First-principles data

When the (001) surface of Mn5Ga2B2 [Cmce] (ending in MnGa2 over B and, on the other side, ending in B over 2 Mn) is calculated with DFT-r2SCAN, the mean surface energy is 2.06 J/m² and the mean tensile surface stress averaged over directions is 1.3 N/m.
We ran DFT-r2SCAN on Zr4CoNiAs2 [Pm] and found that its electrons per atom (filled shells, Zr 4d) is 3.1, its band centre from the Fermi level (filled shells, Zr 4d) is -2.11 eV, its electrons per atom (filled shells, Co 3d) is 7.8, its band centre from the Fermi level (filled shells, Co 3d) is -2.09 eV, its electrons per atom (filled shells, Ni 3d) is 8.8 and its band centre from the Fermi level (filled shells, Ni 3d) is -2.28 eV.
We ran HSE06+BSE on Ca2Ge3O8 [C2/m] and found that its refractive index at 589 nm with excitons is 1.874.
We ran DFT-r2SCAN on Mn2CoInN [P4/mmm] and found that its density of states within about 0.2 eV of the Fermi level is 0.716 states/eV per atom, its spin polarisation near the Fermi level is -62.63 % and its largest spin moment on one atom is 2.977 μB.
When Ta6Nb5Ir [Immm] is calculated with DFT-r2SCAN, the density is 13.74 g/cm³, the energy above competing phases is 10 meV/atom, the cohesive energy is 7.43 eV/atom and the states at Fermi level is 0.93 per eV per atom.
When BaHfN2 [P4/nmm] is calculated with a model fitted to full electron-phonon transport (PBEsol, on bands fitted to HSE06's), the best power factor with electrons, as a mean over directions, by a model fitted to full matrix elements is 6.3 μW/(cm K²).
We ran DFT-HSE06 on NaCrP2O7 [P21/c] and found that its calculated band gap is 5.18 eV.
We ran r2SCAN+U on LiMgZnCoMn2O8 [Cmc2_1] and found that its density is 4.85 g/cm³ and its energy above competing phases is 32 meV/atom.
When Y2Se3 [P-3m1] (+2.25% shear deformation between [1-100] and [0001]) is calculated with MN15-L, the calculated smallest direct gap is 1.933 eV.
When LiPuSn2Se4 [P2/m] is calculated with r2SCAN+rVV10, the distance to the next valence band of its spin is 0.27 eV.
We ran DFT-r2SCAN on Ta2Mn3Ru [P6_3/mmc] and found that its volume is 14.3 Å³/atom.
When GaP (F-43m) is measured, the highest zone-centre phonon is 365 cm⁻¹ (zincblende, quoted experimental phonon frequency). We ran r2SCANh on GaP (remark: without LO-TO splitting) and found that its highest zone-center phonon is 364 cm-1.